Computed values

B2 YZn by GGA-PBE -> elastic constant C44 43.55 GPa, Poisson's ratio (Hill average) 0.268, longitudinal speed of sound in a polycrystal 4.345 km/s, transverse speed of sound in a polycrystal 2.446 km/s, elastic Debye temperature 285.2 K [experimental value: C44 47.3 GPa (single crystal, single-crystal measurement), Debye temperature 306.8 K (single crystal, from elastic constants, single-crystal elastic constants)]
Al₃Rh (P6̄m2) by PET-OMAD-S (machine-learned potential) -> elastic constant C44 31.75 GPa, Poisson's ratio (Hill average) 0.318, longitudinal speed of sound in a polycrystal 5.522 km/s, transverse speed of sound in a polycrystal 2.851 km/s, elastic Debye temperature 383.6 K
CuIr (P-3m1) by SevenNet-0 (machine-learned potential) -> elastic constant C44 43.20 GPa, Poisson's ratio (Hill average) 0.378, longitudinal speed of sound in a polycrystal 4.383 km/s, transverse speed of sound in a polycrystal 1.940 km/s, elastic Debye temperature 273.8 K
AlCo₂Ta (P4/mmm) by MACE-MPA-0 (machine-learned potential) (remark: doubtful: it relaxed to a cell whose proportions differ from the given one's by over 8%) -> elastic constant C44 76.75 GPa, Poisson's ratio (Hill average) 0.350, longitudinal speed of sound in a polycrystal 5.356 km/s, transverse speed of sound in a polycrystal 2.572 km/s, elastic Debye temperature 366.2 K